DFT results

HgY3Te2 (Immm), (001) facet | r2SCAN+rVV10 | work function Φ: 3.36 eV
HfS2 (R-3m), interstitial S, in the growth that favours it most | r2SCAN+rVV10 with HSE06 band edges (remark: further charges may be stable) | formation energy (charge 0, Fermi level at VBM): 1.40 eV | formation energy (charge -2, Fermi level at VBM): 5.01 eV
Ga3In4P6As (R3m), B_Ga (site 1 of 3), 1 out of 9 | r2SCAN+rVV10 | substitutional energy: 2.10 eV
Hg4Zn2Se5Te (P3m1), (10-10)-plane biaxial strain: +1% | Stillinger-Weber (force field) | V/N: 27.3 Å³ per atom
Sr2Ca3Sb4 (P21/c), holes | r2SCAN+SOC (remark: The undoped crystal's own electrons and holes change the coefficient by 10 μV/K or more up to 10¹⁸ per cm³ at 300 K, up to 10²⁰ at 600 K and up to 10²⁰ at 900 K, and the second set's often at heavier doping and lower temperature too. Those values, of which some even have their sign reversed, hang on the gap, and on giving electrons and holes the same relaxation time. r2SCAN usually makes a gap too narrow. HSE06 gives these bands a gap of 0.52 eV) | maximum PF/τ at 300 K: 8.6 ×10¹⁰ W/(m K² s) | maximum PF/τ at 600 K: 21 ×10¹⁰ W/(m K² s) | maximum PF/τ at 900 K: 21 ×10¹⁰ W/(m K² s)
Heusler Co2FeSi | r2SCAN-L (remark: doubtful: it includes the strain energy of another functional's geometry) | enthalpy of formation: -0.33 eV/atom [experiment: formation enthalpy = -154 kJ/mol (powder, 298 K, high-temperature direct synthesis calorimetry)]
PdPtMg2 (P4/mmm) | DFT (LDA) | enthalpy of formation: -0.81 eV/atom
kesterite-type CZTS, uniaxial strain ε = -1.2% along [110] | MACE-MPA-0+D3(BJ) (machine-learned potential) | V/N: 19.5 Å³ per atom [experiment: unstrained Cu2ZnSnS4 (I-4): volume = 20.02 Å³/atom (293 K, diffraction)]